When CdSnGeAsP (P1, #1) is calculated with r2SCAN+rVV10, the shear modulus is 31 GPa and the Young's modulus is 81 GPa.
We ran r2SCAN+rVV10 on Li4(OH)3Cl (P21/m, #11) and found that its shear modulus is 13 GPa and its Young's modulus is 33 GPa.
We ran DFT-r2SCAN on Ca2Rh3IrGa4 (P-4m2, #115) and found that its shear modulus is 32.7 GPa, its Young's modulus is 89.8 GPa, its Poisson ratio is 0.37, its density is 7.89 g/cm³, its hydrostatic bulk modulus is 118 GPa and its universal anisotropy index is 0.17.
We ran DFT-r2SCAN on delafossite LuAgO2 and found that its shear modulus is 33.6 GPa, its Young's modulus is 92.4 GPa, its Poisson ratio is 0.37, its density is 8.38 g/cm³, its hydrostatic bulk modulus is 120 GPa and its universal anisotropy index is 6.4.
When 2H-YCuO2 (P63/mmc) is calculated with r2SCAN+U, the shear modulus is 36 GPa and the Young's modulus is 99 GPa.
We ran DFT-r2SCAN on SrAg2ScF8 (P-1, #2) and found that its shear modulus is 16.5 GPa, its Young's modulus is 44.6 GPa, its Poisson ratio is 0.35, its density is 4.89 g/cm³, its hydrostatic bulk modulus is 36.4 GPa and its universal anisotropy index is 6.7.
When MgAl2SiC3 (Pnma) is calculated with DFT-r2SCAN, the shear modulus is 114 GPa and the Young's modulus is 276 GPa.
We ran r2SCAN+rVV10 on Ti2AlSi3 (Amm2, #38) and found that its shear modulus is 110 GPa and its Young's modulus is 260 GPa.
We ran r2SCAN+rVV10 on CaMnC (P4/nmm, #129) and found that its shear modulus is 44.9 GPa, its Young's modulus is 111 GPa, its Poisson ratio is 0.24, its density is 3.66 g/cm³, its hydrostatic bulk modulus is 67.7 GPa and its universal anisotropy index is 2.9.
We ran DFT-r2SCAN on NiIr3Ge4 (Pm, #6) and found that its shear modulus is 77.9 GPa, its Young's modulus is 204 GPa, its Poisson ratio is 0.31, its density is 12.7 g/cm³, its hydrostatic bulk modulus is 175 GPa and its universal anisotropy index is 0.59.
We ran DFT-r2SCAN on Sr3Cu2P4 (C2/m, #12) and found that its shear modulus is 32.9 GPa, its Young's modulus is 83.6 GPa, its Poisson ratio is 0.27, its density is 4.39 g/cm³, its hydrostatic bulk modulus is 59.5 GPa and its universal anisotropy index is 1.1.
We ran DFT-r2SCAN on Ca3Al2N4 (Pnnm) and found that its shear modulus is 87.4 GPa, its Young's modulus is 209 GPa, its Poisson ratio is 0.19, its density is 3.14 g/cm³, its hydrostatic bulk modulus is 108 GPa and its universal anisotropy index is 0.50. In experiments on Ca3Al2N4 (monoclinic, first polymorph), the density is 3.097 g/cm³ (single crystal, calculated from X-ray cell).
When Ba3ScBi3 (P21/c, #14) is calculated with r2SCAN+rVV10, the shear modulus is 14.0 GPa, the Young's modulus is 36.0 GPa, the Poisson ratio is 0.29, the density is 6.08 g/cm³, the hydrostatic bulk modulus is 28.5 GPa and the universal anisotropy index is 0.13.
When Ba3Ir4Zn4 (I-43m, #217) is calculated with DFT-r2SCAN, the shear modulus is 41.3 GPa, the Young's modulus is 106 GPa, the Poisson ratio is 0.28, the density is 9.71 g/cm³, the hydrostatic bulk modulus is 82.1 GPa and the universal anisotropy index is 0.13.
When Mg5Au4Bi (P4/mmm, #123) is calculated with DFT-r2SCAN, the shear modulus is 13.3 GPa, the Young's modulus is 37.7 GPa, the Poisson ratio is 0.41, the density is 9.60 g/cm³, the hydrostatic bulk modulus is 73.6 GPa and the universal anisotropy index is 3.0.
We ran DFT-r2SCAN on Lu2Ni21B6 (Fm-3m, #225) and found that its shear modulus is 88.1 GPa, its Young's modulus is 234 GPa, its Poisson ratio is 0.33, its density is 9.35 g/cm³, its hydrostatic bulk modulus is 224 GPa and its universal anisotropy index is 0.01.
When Ca2Pd3Bi2 (C2/m, #12) is calculated with DFT-r2SCAN, the shear modulus is 18.1 GPa, the Young's modulus is 49.9 GPa, the Poisson ratio is 0.38, the density is 8.41 g/cm³, the hydrostatic bulk modulus is 68.4 GPa and the universal anisotropy index is 1.3.
When YAgS2 (Pnma, #62) is calculated with DFT-r2SCAN, the shear modulus is 25.4 GPa, the Young's modulus is 66.9 GPa, the Poisson ratio is 0.32, the density is 4.75 g/cm³, the hydrostatic bulk modulus is 60.5 GPa and the universal anisotropy index is 0.17.
We ran DFT-r2SCAN on Y7Ni2Te2 (Imm2) and found that its shear modulus is 30.6 GPa, its Young's modulus is 78.8 GPa, its Poisson ratio is 0.29, its density is 5.63 g/cm³, its hydrostatic bulk modulus is 61.5 GPa and its universal anisotropy index is 0.20.
We ran DFT-r2SCAN on RuO(SO4) (C2/c, #15) and found that its shear modulus is 64.3 GPa, its Young's modulus is 155 GPa, its Poisson ratio is 0.21, its density is 4.40 g/cm³, its hydrostatic bulk modulus is 64.5 GPa and its universal anisotropy index is 3.8.
We ran DFT-r2SCAN on ordered Zr0.6Ti0.4 (C2/c, #15) and found that its shear modulus is 38.1 GPa, its Young's modulus is 101 GPa, its Poisson ratio is 0.33, its density is 5.83 g/cm³, its hydrostatic bulk modulus is 100 GPa and its universal anisotropy index is 0.10. In the lab, Zr0.6Ti0.4 (alloy, P63/mmc) shows a shear modulus of 33.3 GPa (298 K, ultrasonic sound velocities), a Young's modulus of 89.5 GPa (298 K, ultrasonic sound velocities) and a Poisson's ratio of 0.343 (298 K, ultrasonic sound velocities).
When Ag2Mg2TeO6 (C2/m, #12) is calculated with DFT-r2SCAN, the shear modulus is 30 GPa and the Young's modulus is 81 GPa.
We ran DFT-r2SCAN on CaRhO3 (P21/m, #11) and found that its shear modulus is 76.0 GPa, its Young's modulus is 197 GPa, its Poisson ratio is 0.29, its density is 5.69 g/cm³, its hydrostatic bulk modulus is 156 GPa and its universal anisotropy index is 0.59.
We ran DFT-r2SCAN on Sr2Mg6Sn3 (P-62m) and found that its shear modulus is 25.3 GPa, its Young's modulus is 62.1 GPa, its Poisson ratio is 0.23, its density is 3.63 g/cm³, its hydrostatic bulk modulus is 37.9 GPa and its universal anisotropy index is 0.16.